| compound | unit-cell volume [Å³], measured |
|---|---|
| Sr2CoO2Cu2S2 (I4/mmm, Z = 2, 298 K, time-of-flight neutron powder diffraction) | 282.2 |
| CdP4 (P21/c, 10 atoms per cell, diffraction) | 206.7 |